First-principles data

Compound & Symmetry & System & Theory & Remark & net spin moment [μB/atom] & experiment \\
\hline
PdNbS$_3$ & #15 & - & r2SCAN+rVV10 & - & 0.00 & - \\
Rb2VTe3 & P-1 & - & r2SCAN+rVV10 & - & 0.00 & - \\
FeMnV$_6$ & #139 & - & r²SCAN & - & 0.00 & - \\
cobalt orthovanadate & #36 & - & r2SCAN+U & - & 0.69 & - \\
Mn2Pd4SnSb & R-3m & - & r²SCAN & - & 1.10 & - \\
MgSb$_2$S$_4$ & #62 & - & r²SCAN & - & 0.00 & - \\
ZrHf$_2$N & #194 & - & r²SCAN & - & 0.00 & - \\
Ga$_3$NiZr$_2$ & #8 & - & r²SCAN & - & 0.00 & - \\
Zr$_2$ULi$_2$Se$_6$ & #12 & - & r²SCAN & - & 0.00 & - \\
Dy6WO12 & R-3 & - & r2SCAN+rVV10 & 4f moments left out & 0.00 & - \\
GaCo$_2$BiO$_5$ & #61 & - & r2SCAN+U+rVV10 & - & 0.00 & - \\
L21 AlCo$_2$Ta & - & biaxially strained by -1% in the (110) plane & vdW-DF-cx & - & 0.41 & unstrained AlCo2Ta (Fm-3m): saturation moment per atom = 0.375 μB \\
calcium ferrite-type Ti$_2$NaO$_4$ & - & - & r2SCAN+U & - & 0.14 & - \\
CuLiNa$_2$Te$_2$ & #115 & - & HSEsol & - & 0.00 & - \\
CsZnPO4 & Pnma & - & r2SCAN+rVV10 & - & 0.00 & - \\
Ba$_3$P$_2$Se$_4$O$_4$ & #2 & - & r²SCAN & - & 0.00 & - \\
TiMgTb$_2$O$_6$ & #14 & - & r2SCANh & 4f moments left out & 0.00 & - \\
Sn$_2$Ti$_3$O$_8$ & #155 & - & r²SCAN & - & 0.00 & - \\
Cr$_2$PdO$_6$ & #58 & - & r²SCAN & - & 0.00 & - \\
Fe$_2$Ba$_3$O$_5$Te & #123 & - & r²SCAN & - & 0.00 & - \\
Ni$_4$BiO$_8$ & #148 & - & r2SCAN+U & - & 0.00 & - \\
CuC$_2$O$_4$·3H$_2$O & #54 & - & r2SCAN+U+rVV10 & - & 0.06 & - \\
(110) RuEu$_2$H$_6$ surface & #225 & 10.4 Å slab & GGA-PBEsol & - & 1.56 & - \\
TiICl$_2$ & #2 & - & r2SCAN+U+rVV10 & - & 0.25 & - \\
Al$_3$Zr$_6$BC$_7$ & #160 & - & r²SCAN & - & 0.00 & - \\
Nd2Co5B4 & Fmmm & - & r²SCAN & 4f moments left out & 0.06 & - \\
RuP$_2$O$_7$ & #2 & - & r²SCAN & - & 0.00 & - \\
Pt$_2$Ni$_3$Co$_3$ & #59 & superlattice with 2/2 periodicity & r²SCAN & - & 1.11 & - \\
CrCu$_2$Se$_4$ & #40 & - & mBEEF & - & 0.14 & - \\
AlCu$_4$Co$_2$ & #160 & - & GGA-PBEsol & - & 0.40 & - \\
Mg3NiIr2 & Cmmm & - & r²SCAN & - & 0.00 & - \\
cesium sulfide & #194 & - & r2SCAN+rVV10 & - & 0.00 & - \\